Simulation summary

At the hybrid DFT (HSE06) level, AgBr5FeNa [C2/c] shows a sizes of the largest moments within atomic spheres (Fe) of 3.91 μB and a sizes of the largest moments within atomic spheres (Br) of 0.13 μB.

At the r²SCAN+U level, Cu2O4Sc [C2/c] shows a density of 5.66 g/cm³ and an energy above competing phases of 33 meV/atom.

According to BEEF-vdW, BaPdO3 [P63/mmc] (remark: doubtful) has a hole mass (harmonic mean over directions) of 2.870 m_e.

According to HISS, a (100) slab of orthorhombic perovskite scandium orthoaluminate (5.2 Å thick) has a theoretical band gap of 5.37 eV.

At the r²SCAN with HSE06 band edges level, a substitutional fluorine impurity at the oxygen site (F_O) in Li8O9Ta2 [P-1] (crystallographic site 2i, (x, y, z) = (0.02, 0.35, 0.86)) (remark: further charges may be stable) shows a unpaired electrons (charge +1) of 0.00 and a unpaired electrons (charge 0) of 1.

According to r²SCAN+D3(BJ), Ga2STe3Tl2 [P3m1] has a lowest optical phonon at the zone centre (negative if imaginary) of 15.48 cm⁻¹.

At the r²SCAN+rVV10 and HSE06 level, AmI2 [P21/c] shows a static permittivity of 8.5.

According to vdW-DF-cx, Rb2Na4Ba6Sr3Te12 [P4/mmm] has an energy of formation of -1.50 eV/atom.

At the DFT (r2SCAN) level, Zr4Al11Ge [Pmmm] shows an electron phonon coupling lambda of 0.29, a three lowest branches share of lambda of 12 %, a superconducting temperature of 0.00 K, a superconducting temperature anisotropic of 0.00 K, a Sommerfeld coefficient with phonon enhancement of 15 mJ/(K² mol of formula units) and a states of both spins at Fermi level of 0.30 per eV per atom.

At the DFT (r2SCAN) level, InLaRh2 [P63/mmc] shows a volume of 20.8 Å³/atom.

At the DFT (r2SCAN) level, hcp nickel [P63/mmc] shows a volume of 10.6 Å³/atom. When Ni (Fm-3m) is measured, the volume is 10.94 Å³/atom (293 K, diffraction).

According to DFT (r2SCAN), Sc2Mg3Zr [P4/mmm] has a unscreened plasma energy of free electrons of 2.70 eV, a least unscreened plasma energy over polarisations of 2.24 eV, a lowest plasmon of 12.61 eV, a plasmonic quality −ε1/ε2 at 633 nm of 0.09, a sunlight absorbed by an opaque piece of 41 % and a daylight through a 10 nm film of 21 %.

According to DFT (r2SCAN), Ge6Mn6Zn [P6/mmm] has an interband ε2 (0.5 eV) of 56, an interband ε2 (0.75 eV) of 33, an interband ε2 (1 eV) of 27, an interband ε2 (1.25 eV) of 22, an interband ε2 (1.5 eV) of 20 and an interband ε2 (2 eV) of 25.

At the r²SCANh level, BaIn2O4 [P63] shows a theoretical least direct gap of 2.87 eV, a theoretical band gap with spin-orbit coupling of 2.87 eV, a density of 5.56 g/cm³ and an energy above competing phases of 140 meV/atom. When BaIn2O4 (monoclinic, P21/c) is measured, the band gap is 2.8 eV (powder, diffuse reflectance).

According to HSE06+D3, C14H4S12 [P-1] (pressurized to 2 GPa) has a longest distance from H to its first shell of neighbours of 1.083 Å and a change in volume of -13.20 %.

According to hybrid DFT (HSE06), a substitutional iridium impurity at the hafnium site (Ir_Hf) in O-Hf-Si glass (16.7 at.% Hf and 16.7 at.% Si, balance O) (mean of the individual site values) (remark: this method missed its lab check; a learned potential made the glass) has a vertical level above valence band (charge +1 to 0) of 2.79 eV, a vertical level below conduction band (charge +1 to 0) of 3.15 eV, a vertical level above valence band (charge 0 to +1) of 0.39 eV, a vertical level below conduction band (charge 0 to +1) of 5.55 eV, a vertical level above valence band (charge 0 to -1) of 3.65 eV and a vertical level below conduction band (charge 0 to -1) of 2.29 eV.

According to hybrid DFT (HSE06), LuO3Rh perovskite has a theoretical least direct gap of 2.77 eV and a theoretical band gap with spin-orbit coupling of 2.71 eV. When it is measured, the band gap is 2.2 eV and the band gap is 2.2 eV (perovskite, approximate).

At the hybrid DFT (HSE06) level, a (10-10) slab of BiCoO6Se [P-31c] (Co (out of CoSe) termination above half a layer of O, half a layer of O, Se (out of CoSe) and Bi2O4, from the bulk band edges) shows a surface electron affinity of 4.05 eV.

At the hybrid DFT (HSE06) level, CoTiW2 [Imm2] shows a volume of 14.8 Å³/atom.

At the DFT (r2SCAN) level, lanthanum pentaborate [P21/c] shows an elastic constant (C46) of 14.2 GPa.

At the r²SCAN+rVV10 level, La6SbAs2Se3 [C2/m] shows a states at the Fermi level per eV per atom of its element (Se 4p) of 0.057.

At the DFT (r2SCAN) level, C15b Ni5Zr shows a net moment of 0.26 μB/atom.

According to DFT (PBEsol), Fe substituting for Ni in CoNi2Al4 [R-3m] (1 in 8) has a substitution energy of 1.01 eV.

According to HSE06 with spin–orbit coupling, electrons in sarcopside-type magnesium orthophosphate has a highest power factor over relaxation time (300 K) of 2.8 ×10¹⁰ W/(m K² s), a highest power factor over relaxation time (600 K) of 8.0 ×10¹⁰ W/(m K² s) and a highest power factor over relaxation time (900 K) of 15 ×10¹⁰ W/(m K² s).

According to DFT (r2SCAN), C3Na2O9Pb2 [Amm2] has an electron density of states mass of 0.77 m_e, an effective density of conduction states at 300 K of 1.7e+19 per cm³, a distance to the next conduction band of 0.40 eV, a hole mass of 1.2 m_e, a hole density of states mass of 1.3 m_e and an effective density of valence states at 300 K of 3.5e+19 per cm³.

At the DFT (r2SCAN) level, monoclinic RbTaO3 [C2/m] (remark: has imaginary modes) shows a most imaginary phonon frequency of -15 cm-1, a highest phonon frequency of 903 cm-1 and a highest longitudinal phonon frequency at gamma of 881 cm-1.

At the DFT (r2SCAN) level, AuNaS2 [P21/c] shows a field gradient Vzz (Na) of -0.79 ×10²¹ V/m², a field gradient's asymmetry (Na) of 0.65, a quadrupole coupling size (Na) of 1.98 MHz and a highest NQR line (Na) of 1.06 MHz.

At the DFT (r2SCAN) level, CuF6FrTl [Imma] shows an energy above hull of 0.0 meV/atom, a density of 6.23 g/cm³ and a formation energy with spin-orbit coupling of -2.183 eV/atom.

According to DFT (r2SCAN), Co2HfSc [Fm-3m] has a plasma frequency of 4.92 eV, a rms Fermi velocity of 6.29 ×10⁵ m/s, a resistivity times mean free path of 13.0 ×10⁻¹⁶ Ω m² and a spin polarisation of current of 73 %.

According to DFT (r2SCAN), ZrV4Mo5 [P4/mmm] has a wavelength (dip in reflectance) of 420 nm and a reflectance (dip in reflectance) of 55 %.

According to r²SCAN shifted to the HSE06 gap, BeH4LiRb [P21/m] has a refractive index at long wavelengths of 1.67, an electronic permittivity of 2.79, a refractive index at 589 nm of 1.70, a birefringence at long wavelengths of 0.028, a birefringence at 589 nm of 0.032 and a Abbe number of 32.

According to DFT (r2SCAN), a (001) slab of GeV7 [I4/mmm] (VGe termination above 2 V) has a work function of 3.39 eV.